[r²SCAN] intermetallic Mg16WAl12 (space group R3m): formation energy relative to the convex hull = 84 meV atom⁻¹, cohesive energy Ec = 2.67 eV/atom, electronic density of states at the Fermi level N(EF) = 0.35 per eV per atom, bare electronic specific heat coefficient γ = 24.1 mJ/(mol K²), theoretical density = 2.67 g/cm³, heat of formation with spin-orbit effects included = 0.038 eV/atom
[r²SCAN] Y6C3Cl5 (space group C2/m): formation energy relative to the convex hull = 0.0 meV atom⁻¹, cohesive energy Ec = 5.56 eV/atom, electronic density of states at the Fermi level N(EF) = 0.16 per eV per atom, bare electronic specific heat coefficient γ = 5.3 mJ/(mol K²), theoretical density = 4.17 g/cm³
[r²SCAN] Sr2CaPaO6 (strontium calcium protactinium oxide) (space group P2_1/c): formation energy relative to the convex hull = 71 meV atom⁻¹, cohesive energy Ec = 6.14 eV/atom, electronic density of states at the Fermi level N(EF) = 0.40 per eV per atom, bare electronic specific heat coefficient γ = 9.4 mJ/(mol K²), theoretical density = 5.75 g/cm³, heat of formation with spin-orbit effects included = -3.270 eV/atom
[r²SCAN+rVV10] ordered Mg0.5Cd0.5Te (space group P-4m2): heat capacity at constant volume (50 K) = 22.6 J/(mol K), heat capacity at constant volume (100 K) = 36.4 J/(mol K), heat capacity at constant volume (200 K) = 45.4 J/(mol K), heat capacity at constant volume (298 K) = 47.8 J/(mol K), heat capacity at constant volume (600 K) = 49.4 J/(mol K), heat capacity at constant volume (1000 K) = 49.6 J/(mol K)
[PBEsol+DMFT] intermetallic Hf2Ru (space group P4/mmm): coefficient of the T-linear term in the electronic heat capacity = 5.457 mJ/(mol K²)
[PBEsol+DMFT] Z-phase NbCrN, (101) surface plane, 5.5 Å slab: coefficient of the T-linear term in the electronic heat capacity = 6.972 mJ/(mol K²)
[PBEsol+DMFT] NiTe (nickel telluride) (space group R3m): coefficient of the T-linear term in the electronic heat capacity = 3.418 mJ/(mol K²)
[r²SCAN] intermetallic Y3Zr7Ir4 (space group C2/m): formation energy relative to the convex hull = 73 meV atom⁻¹, cohesive energy Ec = 6.39 eV/atom, electronic density of states at the Fermi level N(EF) = 0.85 per eV per atom, bare electronic specific heat coefficient γ = 28.0 mJ/(mol K²), theoretical density = 8.84 g/cm³, heat of formation with spin-orbit effects included = -0.625 eV/atom
[PET-OMAD-S (machine-learned potential)] NiCo3Si4 (nickel cobalt silicide) (space group R3): S_298.15 = 168.80 J/(mol K)
[r²SCAN] intermetallic Ba3Pd8Ag (space group R3m): formation energy relative to the convex hull = 51 meV atom⁻¹, cohesive energy Ec = 3.95 eV/atom, electronic density of states at the Fermi level N(EF) = 0.50 per eV per atom, bare electronic specific heat coefficient γ = 14.2 mJ/(mol K²), theoretical density = 9.25 g/cm³
[r²SCAN] intermetallic Fe2MnAl (space group I4mm): V(300 K) = 12.83 A^3/atom, ρ(300 K) = 6.26 g/cm³, static bulk modulus B0 = 114 GPa, bulk modulus at 0 K = 111 GPa, bulk modulus at room temperature = 108 GPa, heat capacity at constant pressure (T = 300 K) = 94.4 J/(mol K)
[r²SCAN] intermetallic CaHfPt (space group P4/nmm): formation energy relative to the convex hull = 8 meV atom⁻¹, cohesive energy Ec = 5.55 eV/atom, electronic density of states at the Fermi level N(EF) = 0.77 per eV per atom, bare electronic specific heat coefficient γ = 5.46 mJ/(mol K²), theoretical density = 9.11 g/cm³, heat of formation with spin-orbit effects included = -0.839 eV/atom
[r²SCAN] YSi (yttrium silicide) (space group P2_1/m): formation energy relative to the convex hull = 0.0 meV atom⁻¹, cohesive energy Ec = 5.29 eV/atom, electronic density of states at the Fermi level N(EF) = 0.45 per eV per atom, bare electronic specific heat coefficient γ = 2.14 mJ/(mol K²), theoretical density = 4.47 g/cm³; vs experimental value: YSi (Cmcm): density = 4.53 g/cm³ (X-ray)
[harmonic phonons in HSE06 (as a correction to r²SCAN's)] Gd2S3-type Sc2O3: vibrational entropy at 298 K (HSE06) = 84.5 J/(mol K), heat capacity at 298 K in the harmonic approximation (HSE06) = 94.5 J/(mol K), HSE06 ratio of the top to the bottom of the first phonon gap (1 if gapless) = 1, HSE06 highest zone-center phonon frequency without the non-analytical correction = 692 cm-1, HSE06 most negative phonon frequency (0 if no imaginary modes) = 0 cm-1, wavenumber of the lowest-lying q = 0 optical phonon at the HSE06 level (negative for an unstable mode) = 81 cm-1; vs experimental value: Sc2O3 (Ia-3): standard entropy = 77 J/(mol K) (298 K), highest zone-centre phonon = 669 cm⁻¹ (powder, Raman); Sc2O3 (cubic, Ia-3): heat capacity = 94 J/(mol K)
[r²SCAN] intermetallic Ag5Ga4 (space group I4/mmm): formation energy relative to the convex hull = 101 meV atom⁻¹, cohesive energy Ec = 2.77 eV/atom, electronic density of states at the Fermi level N(EF) = 0.32 per eV per atom, bare electronic specific heat coefficient γ = 6.75 mJ/(mol K²), theoretical density = 8.70 g/cm³
[r²SCAN] intermetallic La2PtZn (space group P2_1/m): formation energy relative to the convex hull = 24 meV atom⁻¹, cohesive energy Ec = 4.54 eV/atom, electronic density of states at the Fermi level N(EF) = 0.69 per eV per atom, bare electronic specific heat coefficient γ = 6.56 mJ/(mol K²), theoretical density = 8.47 g/cm³, heat of formation with spin-orbit effects included = -0.782 eV/atom
[r²SCAN] intermetallic CrPd8Pt2 (space group C2/m): formation energy relative to the convex hull = 37 meV atom⁻¹, cohesive energy Ec = 4.41 eV/atom, electronic density of states at the Fermi level N(EF) = 1.40 per eV per atom, bare electronic specific heat coefficient γ = 36.3 mJ/(mol K²), theoretical density = 13.12 g/cm³, heat of formation with spin-orbit effects included = -0.078 eV/atom
[r²SCAN+rVV10] La6Ge2PN (space group P2_1/c): formation energy relative to the convex hull = 42 meV atom⁻¹, cohesive energy Ec = 5.29 eV/atom, electronic density of states at the Fermi level N(EF) = 0.47 per eV per atom, bare electronic specific heat coefficient γ = 11.0 mJ/(mol K²), theoretical density = 6.07 g/cm³
[r²SCAN] intermetallic LaNi5In7 (space group Imm2): formation energy relative to the convex hull = 109 meV atom⁻¹, cohesive energy Ec = 3.61 eV/atom, electronic density of states at the Fermi level N(EF) = 0.53 per eV per atom, bare electronic specific heat coefficient γ = 16.1 mJ/(mol K²), theoretical density = 8.78 g/cm³
[r²SCAN, harmonic, at constant volume] MgTi4N5 (magnesium titanium nitride) (space group C2/m): harmonic phonon specific heat Cph at 298 K using the r2SCAN functional = 181 J/(mol K)
[r²SCAN] Pd2Au2Zn (space group C2/m): formation energy relative to the convex hull = 61 meV atom⁻¹, cohesive energy Ec = 3.57 eV/atom, electronic density of states at the Fermi level N(EF) = 0.30 per eV per atom, bare electronic specific heat coefficient γ = 3.50 mJ/(mol K²), theoretical density = 14.24 g/cm³, heat of formation with spin-orbit effects included = -0.271 eV/atom
[r²SCAN] intermetallic PdPtSn (space group P2_1/m): formation energy relative to the convex hull = 41 meV atom⁻¹, cohesive energy Ec = 4.83 eV/atom, electronic density of states at the Fermi level N(EF) = 0.27 per eV per atom, bare electronic specific heat coefficient γ = 1.89 mJ/(mol K²), theoretical density = 13.28 g/cm³, heat of formation with spin-orbit effects included = -0.455 eV/atom
[PBEsol+DMFT] intermetallic TaNiGa (space group Cmcm): coefficient of the T-linear term in the electronic heat capacity = 3.177 mJ/(mol K²)
[PBEsol+DMFT] intermetallic Ti2Sn (space group I4/mmm), (001) surface plane, 4.5 Å slab: coefficient of the T-linear term in the electronic heat capacity = 28.143 mJ/(mol K²)
[r²SCAN] hcp Ir (space group P6_3/mmc): lowest ω_opt(Γ) (< 0 if imaginary) = 123.7 cm-1, direction-averaged CLTE at room temperature = 6.952 ppm/K, linear thermal expansion coefficient perpendicular to the c axis at room temperature = 6.899 ppm/K, linear expansion coefficient α∥c at room temperature = 7.060 ppm/K, average Grüneisen parameter at room temperature = 2.725, molar heat capacity at constant pressure and 300 K = 25.27 J/(mol K); vs experimental value: Ir (Fm-3m): linear thermal expansion coefficient = 6.4 10⁻⁶/K (298 K, CRC Handbook value), linear thermal expansion coefficient = 6.5 10⁻⁶/K (273 to 373 K), Grüneisen parameter = 1.97; Ir (fcc, Fm-3m): linear thermal expansion coefficient = 6.5 10⁻⁶/K (293 to 373 K), heat capacity = 25 J/(mol K) (298 K)
[r²SCAN] Zr2CrNiIr2Al2 (space group P-4m2): formation energy relative to the convex hull = 62 meV atom⁻¹, cohesive energy Ec = 5.86 eV/atom, electronic density of states at the Fermi level N(EF) = 0.20 per eV per atom, bare electronic specific heat coefficient γ = 3.76 mJ/(mol K²), theoretical density = 9.75 g/cm³, heat of formation with spin-orbit effects included = -0.733 eV/atom
[r²SCAN] Nb2Mn4Al3C3 (niobium manganese aluminum carbide) (space group C2/c): formation energy relative to the convex hull = 52 meV atom⁻¹, cohesive energy Ec = 5.29 eV/atom, electronic density of states at the Fermi level N(EF) = 0.42 per eV per atom, bare electronic specific heat coefficient γ = 11.9 mJ/(mol K²), theoretical density = 6.02 g/cm³
[GGA-PBEsol] Ga3AlBSb5 (space group Imm2): lowest ω_opt(Γ) (< 0 if imaginary) = 43.06 cm-1, direction-averaged CLTE at room temperature = 4.788 ppm/K, average Grüneisen parameter at room temperature = 0.587, molar heat capacity at constant pressure and 300 K = 230.0 J/(mol K), S_298.15 = 353.5 J/(mol K)
[PET-OMAD-S (machine-learned potential)] CdPbTe2 (cadmium lead telluride) (space group R-3m): S_298.15 = 211.00 J/(mol K)
[r²SCAN] Ca3Zn8In3 (space group Immm): formation energy relative to the convex hull = 58 meV atom⁻¹, cohesive energy Ec = 2.11 eV/atom, electronic density of states at the Fermi level N(EF) = 0.38 per eV per atom, bare electronic specific heat coefficient γ = 12.7 mJ/(mol K²), theoretical density = 5.78 g/cm³
[r²SCAN+rVV10] a-Si-B-K-O (cation ratio Si:B:K = 50:45:5) (remark: a learned potential made the glass; the cells have voids): vibrational entropy S_vib at room temperature = 1.76 k_B per atom, zero-point energy (ZPE) = 114 meV atom⁻¹
[r²SCAN+rVV10] PtVTe5 (space group Cmcm): formation energy relative to the convex hull = 106 meV atom⁻¹, cohesive energy Ec = 3.68 eV/atom, electronic density of states at the Fermi level N(EF) = 0.35 per eV per atom, bare electronic specific heat coefficient γ = 5.74 mJ/(mol K²), theoretical density = 7.82 g/cm³, heat of formation with spin-orbit effects included = -0.300 eV/atom